LaReH10 [P-6m2] by r2SCAN meta-GGA → net magnetization 0.00 μB per atom
WReB [C2/m] by r2SCAN meta-GGA → crystallographic density D_x 17.76 g/cm^3, cohesive energy 7.53 eV atom⁻¹, density of states at the Fermi level 0.38 per eV per atom
Na4SiSe4 [P-421c] by DFT (PBE) → average volume per atom 26.4 Å3/atom [measured: Na4SiSe4 (Pnma): volume 25.83 Å³/atom (294 K, diffraction)]
TiTaMo2 [Fm-3m] by PET-MAD-S 1.6 (machine-learned potential) → polycrystalline longitudinal elastic wave velocity v_l 4.717 km/s, transverse acoustic velocity v_T in polycrystalline form 2.111 km/s, θ_D from the mean sound velocity 278.8 K
AgSnTe2 [Pmmn] by r2SCAN meta-GGA → crystallographic density D_x 7.18 g/cm^3, E_hull (compound itself excluded from the hull) 24 meV per atom, density of states at the Fermi level 0.33 per eV per atom
LiU3Sb5 [P63/mcm] by r²SCAN+rVV10 → net magnetization 0.26 μB per atom
L12 ScAl3 [Pm-3m] by DFT (PBEsol) → lowest q = 0 optical phonon frequency ν_opt (minus sign if imaginary) 240.9 cm^-1, electron-phonon coupling strength λ 0.193, electron mean free path λ (300 K) 22.16 nm
HoBiCd2O6 [R3], gap: HSE06, wavelength: 589, thickness: 500 by PBE with independent particles and HSE06's gap, where absorption reaches 1 per μm → E(α = 1 μm⁻¹) 3.19 eV
RbSr2Br5 [I4/mcm] by HSE06 hybrid DFT → computed direct gap E_g^dir 5.65 eV
YAl2 [Fd-3m] by PET-OMAD-S (machine-learned potential) → average volume per atom 19.8 Å3/atom
NaBiSSe [R3m], (11-20) surface, 4.1 Å film by DFT (PBE) (remark: doubtful: it includes the strain energy of another functional's geometry) → surface energy per unit area 0.23 J/m²
KNaY2Se4 [R-3m] by HSE06 hybrid DFT → computed direct gap E_g^dir 3.66 eV
NbZrTi2N4 [P4/mmm] by DFT (PBEsol) → single-crystal elastic constant C33 606.4 GPa, single-crystal elastic constant C44 131.8 GPa, Poisson's ratio (Voigt–Reuss–Hill average) 0.250, polycrystalline longitudinal elastic wave velocity v_l 8.832 km/s, transverse acoustic velocity v_T in polycrystalline form 5.099 km/s, θ_D from the mean sound velocity 773.9 K
SrBiO2I [Cmcm] by DFT (PBEsol) → lowest q = 0 optical phonon frequency ν_opt (minus sign if imaginary) 54.80 cm^-1
MnF4 (manganese tetrafluoride) [Fdd2] by r²SCAN+rVV10 → net magnetization 0.60 μB per atom
cubic magnesium hexafluorozirconate by r²SCAN+rVV10 → crystallographic density D_x 3.02 g/cm^3, E_hull (compound itself excluded from the hull) 26 meV per atom, cohesive energy 5.62 eV atom⁻¹